compound & symmetry & case & functional & volume [Å³ per atom] & measured \\
\hline
LaCo4Sn3Sb9 & R3 & - & r²SCAN+rVV10 & 22.1 & - \\
Rb2SnTe4 & P2_1/c & - & r²SCAN+rVV10 & 41.1 & - \\
Sc2Ni2Pd & P4/mbm & - & DFT (r2SCAN) & 15.6 & - \\
SrCa(O2)2 & C2/m & - & DFT (r2SCAN) & 13.0 & - \\
beta-yttrium disilicate & - & - & r²SCAN+rVV10 & 12.9 & volume 12.92 Å³/atom (280 K, diffraction) \\
sulvanite-type copper vanadium selenide & - & - & DFT (r2SCAN) & 21.7 & - \\
Y12Co6Si & Im-3 & - & DFT (r2SCAN) & 23.6 & - \\
NiPtAu2Ag4 & Pc & 2 + 2 superlattice & DFT-PBEsol & 15.7 & - \\
B2 VRu & - & +1% biaxial strain in the (110) plane & DFT-PBEsol & 13.2 & unstrained VRu (Pm-3m): volume 13.37 Å³/atom (diffraction) \\
Na2LiGaP2 & Cmce & - & DFT (r2SCAN) & 18.9 & - \\
SrPtSbAs & Pm & - & PET-OMAD-S (machine-learned potential) & 23.9 & - \\
SrYAl4 & I-4m2 & - & DFT-PBEsol & 24.1 & - \\
NaInGeS4 & I-4 & - & DFT-PBEsol & 26.2 & - \\
In2TlAl2Sb5 & Imm2 & at 3 GPa & PET-OMat-S (machine-learned potential) & 32.1 & - \\
GeSb3 & R-3m & - & r²SCAN+rVV10 & 28.4 & - \\
ZnTiV(PO4)3 & Cc & - & r²SCAN+U & 12.1 & - \\
HgGeS & Pmmn & - & r²SCAN+rVV10 & 23.8 & - \\
CsHgTlCl6 & P312 & +2% uniaxial strain along [11-20] & hybrid DFT (HSE06) & 35.7 & - \\
VS2 & P63mc & - & DFT (LDA) & 15.7 & - \\
Rb2AgRhH6 & P-3m1 & -3% biaxial strain in the (0001) plane & mBEEF & 15.9 & - \\
potassium cyanamide & C2/m & - & optB88-vdW & 17.9 & - \\
K2Tl2HgBr6 & C2/m & - & r²SCAN+rVV10 & 35.3 & - \\
Sr3Ti2ZrO9 & P-3m1 & -1.2% biaxial strain in the (0001) plane & DFT (r2SCAN) & 12.5 & - \\
GeSi12C & R3m & - & DFT (r2SCAN) & 18.9 & - \\